| formula | space group | system | theory | result | observed |
|---|---|---|---|---|---|
| gamma-CuI | F-43m, No. 216 | under an applied pressure of 0.5 GPa | HSE06 hybrid DFT | calculated bandgap energy 2.76 eV | CuI (F-43m) at ambient pressure: band gap 2.95 eV |
| Ca3RhZn | Pmmn, No. 59 | - | r2SCAN meta-GGA | Fermi-level density of states 0.51 per eV per atom | - |